DFT results

r2SCAN predicts that Ti7As2S2 in Imm2 has a reflectivity for light of wavelength 450 nm of 52 %, a reflectivity for light of wavelength 550 nm of 54 %, a reflectivity for light of wavelength 633 nm of 55 % and a reflectivity for light of wavelength 650 nm of 55 %.
HSE06 gives a Te-on-Al substitution (Te_Al) in a-LaAlO3 (remark: this method failed its lab check; a learned potential made the glass) a σ[ε(+3/+2)] over sites, level referenced to the VBM of 0.77 eV, a σ[ε(+2/+1)] over sites, level referenced to the VBM of 0.23 eV, a σ[ε(+1/0)] over sites, level referenced to the VBM of 0.24 eV and a σ[ε(+3/+1)] over sites, level referenced to the VBM of 0.41 eV.
r2SCAN, with independent particles predicts that Mn8H5 in P-4m2 (gap: HSE06, wavelength: 365, period: 100, width: 30, height: 300) has a thin-film refractive index (n) at λ = 365 nm of 2.02 and a film extinction coefficient at 365 nm of 2.30.
r2SCAN predicts that Cu2AuGa intermetallic in P4/mmm has a reflectivity for light of wavelength 450 nm of 56 %, a reflectivity for light of wavelength 550 nm of 68 %, a reflectivity for light of wavelength 633 nm of 70 % and a reflectivity for light of wavelength 650 nm of 70 %.
r2SCAN predicts that Pd4GaSn intermetallic in Pnma has a volume of 16.0 Å^3/atom.
r2SCAN, Reuss's bound at 300 K gives B4C in Cm a bulk elastic modulus of 237 GPa. In experiments on B4C (R-3m), the bulk modulus is 255 GPa.
r2SCAN predicts that VNiPt intermetallic in Pmmn has a bulk resistivity times mean free path along the axis where the product is largest of 53.3 ×10⁻¹⁶ Ω m².
r2SCAN gives ScCu4Sn in F-43m a calculated band gap Eg of 0.00 eV.
r2SCAN predicts that strontium iridium oxide (Sr5Ir3O12) in P-62m has a root-mean-square displacement of Sr along one axis at 298 K of 0.076 Å, a root-mean-square displacement of Ir along one axis at 298 K of 0.057 Å and a root-mean-square displacement of O along one axis at 298 K of 0.077 Å.
TASK predicts that CrAl8 intermetallic in I4/mmm has a magnetic moment of 0.37 Bohr magnetons per atom.
r2SCAN predicts that LaMgPd2Ga2 in P-3m1 has a volume of 19.8 Å^3/atom.
r2SCAN gives MnHfF6 in Fm-3m a volume of 17.3 Å^3/atom.
r2SCAN predicts that indium chromium selenide (InCrSe2) in R3m has a CIE L* of 71, a CIELAB a* (+ red, − green) of -2, a CIELAB b* of 2 and a C* value in CIELAB color space of 3.
r2SCAN predicts that BaCu(CO3)F2 in Pbcm has a C11 of 124 GPa, a C12 of 63.1 GPa, a C13 of 40.6 GPa, a C22 of 142 GPa, a C23 of 41.3 GPa and a C33 of 96.1 GPa.
r2SCAN predicts that In4N2PSb in P3m1 (-2% (0001) biaxial strain) has an avg. in-plane stress (+ = tension) of -2.412 GPa.
SOGGA gives the (110) surface of Y4RuNi3 intermetallic in P4/mmm (t_film = 4.7 Å) a mean density of states in a window of roughly ±0.2 eV centred on EF of 0.856 states/eV per atom.
r2SCAN with spin–orbit coupling gives barium hafnium sulfide (Ba6Hf5S16) in I4/mmm (remark: The undoped crystal's own electrons and holes change the coefficient by 10 μV/K or more up to 10¹⁹ per cm³ at 900 K, and the second set's often at heavier doping and lower temperature too. Those values, of which some even have their sign reversed, hang on the gap, and on giving electrons and holes the same relaxation time. r2SCAN usually makes a gap too narrow. HSE06 gives these bands a gap of 1.32 eV) an intrinsic thermopower at 600 K of -512 uV/K and an intrinsic thermopower at 900 K of -343 uV/K.
HSE06 gives rubidium bismuth cobalt chloride (RbBiCoCl6) in C2 a calculated band gap Eg of 4.09 eV.
HSE06 predicts that an Al interstitial (Al_i) in YAG (Y3Al5O12) in Ia-3d (remark: further charges may be stable) has a (3+/2+) thermodynamic transition level above the valence band edge of 5.12 eV, a (3+/2+) thermodynamic transition level below the conduction band edge of 1.19 eV, a (2+/+) thermodynamic transition level above the valence band edge of 5.27 eV and a (2+/+) thermodynamic transition level below the conduction band edge of 1.04 eV.
r2SCAN+rVV10 gives SbH3C2O4F6 in Cc an electric field gradient (EFG) Vzz at antimony nuclei of -5.43 ×10²¹ V/m², an EFG asymmetry parameter η at the Sb site of 0.96, a magnitude of the Sb quadrupole coupling constant of 71.3 MHz and a frequency of the uppermost Sb NQR line of 19.0 MHz.
r2SCAN predicts that wurtzite BeSe in P6_3mc has an ε_inf of 5.56, a phonon contribution to the static permittivity of 1.84, an optical refractive index of 2.36, an optical birefringence of 0.027, a R (below Eg) of 0.164 and an electronic polarisability of 4.96 Å³ per formula unit. When BeSe (F-43m) is measured, the electronic permittivity is 6.1.
r2SCAN with spin–orbit coupling gives hole transport in HoPdBi intermetallic in F-43m (remark: The undoped crystal's own electrons and holes change the coefficient by 10 μV/K or more up to 10¹⁹ per cm³ at 300 K, up to 10²⁰ at 600 K and up to 10²⁰ at 900 K, and the second set's often at heavier doping and lower temperature too. Those values, of which some even have their sign reversed, hang on the gap, and on giving electrons and holes the same relaxation time. In the DFT code and without spin-orbit coupling, HSE06 gives these bands a gap of 0.15 eV) a (PF/τ)_max (300 K) of 3.2 ×10¹⁰ W/(m K² s), a (PF/τ)_max (600 K) of 9.8 ×10¹⁰ W/(m K² s) and a (PF/τ)_max (900 K) of 18 ×10¹⁰ W/(m K² s).
r2SCAN gives fluorite-type NbH2 in Fm-3m a dominant Raman mode frequency of 1294 cm-1.
HSE06 predicts that ZnIn2Se2S2 in P1 has an ε_inf of 5.94, an optical refractive index of 2.44, an optical birefringence of 0.032, a R (below Eg) of 0.175 and an electronic polarisability of 26.2 Å³ per formula unit.
r2SCAN predicts that NaBaNdGe3O9 in P212121 has a mh* along a of 12 m_e, a hole effective mass along [010] of 27 m_e and a hole effective mass along [001] of 43 m_e.
r2SCAN gives Sr2ZnIn7 intermetallic in P-4m2 an Im ε_inter at ħω = 0.5 eV of 26, an Im ε_inter at ħω = 0.75 eV of 18, an Im ε_inter at ħω = 1 eV of 17, an Im ε_inter at ħω = 1.25 eV of 27, an Im ε_inter at ħω = 1.5 eV of 35 and an Im ε_inter at ħω = 2 eV of 27.
r2SCAN+rVV10 gives rubidium potassium yttrium chloride (Rb2KYCl6) in P2_1/c an electric field gradient (EFG) Vzz at rubidium nuclei of -1.77 ×10²¹ V/m², an EFG asymmetry parameter η at the Rb site of 0.43, a magnitude of the Rb quadrupole coupling constant of 5.72 MHz, a frequency of the uppermost Rb NQR line of 2.95 MHz, an electric field gradient (EFG) Vzz at potassium nuclei of 0.52 ×10²¹ V/m² and an EFG asymmetry parameter η at the K site of 0.47.
r2SCAN predicts that iron cobalt gallium nitride (Fe2CoGaN) in P4/mmm has a bare conduction-electron plasma energy Ep of 3.32 eV, a lowest unscreened intraband plasma energy over electric-field directions of 2.79 eV, a position of the lowest plasmon resonance of 16.52 eV, a solar absorptance of an opaque sample of 48 %, a fraction of daylight transmitted by a 10-nm-thick film of 29 % and a hyperbolic window width of 0.00 eV.
r2SCAN gives Mg2TiSnO6 in R3 (at 300 K) a κph ∥ a of 10 W m⁻¹ K⁻¹, a κL along b of 10 W m⁻¹ K⁻¹ and a κL along c of 11 W m⁻¹ K⁻¹.
r2SCAN+rVV10 predicts that NpO2Br2 in I4/mmm has a ΔE_hull of 126 meV/atom, a crystal binding energy relative to isolated atoms of 4.81 eV atom⁻¹, a calculated density of 5.53 g/cc and a formation energy per atom including spin-orbit coupling of -2.150 eV atom⁻¹.
r2SCAN predicts that Mg3Bi2 intermetallic in P4_2/nmc has a r2SCAN phonon thermal conductivity in the a direction at 300 K from Boltzmann transport theory of 1.71 W m⁻¹ K⁻¹, a lattice thermal conductivity along the b axis at 300 K (BTE, r2SCAN) of 1.71 W m⁻¹ K⁻¹, a c-axis phonon thermal conductivity κph at T = 300 K (Boltzmann transport equation, r²SCAN meta-GGA) of 1.15 W m⁻¹ K⁻¹, a Λ50 at 300 K (phonon BTE, r2SCAN) of 34.4 nm, a Tr(κL)/3 of the isotopically pure material at 300 K (BTE, r2SCAN functional) of 1.53 W m⁻¹ K⁻¹ and a four-phonon contribution to the total scattering rate of heat-carrying phonons at 300 K (BTE, r2SCAN) of 14.8 %. As measured, Mg3Bi2 (P-3m1) has a thermal conductivity of 1.59 W/(m K) (in the basal plane, 295 K, less the electrons' part, PPMS thermal transport).
r2SCAN with HSE06 band edges predicts that interstitial Ca in Ca2V2O7 in C2/m has a number of unpaired electrons per defect of charge +2 of 0.00 and a number of unpaired electrons per defect of charge +1 of 1.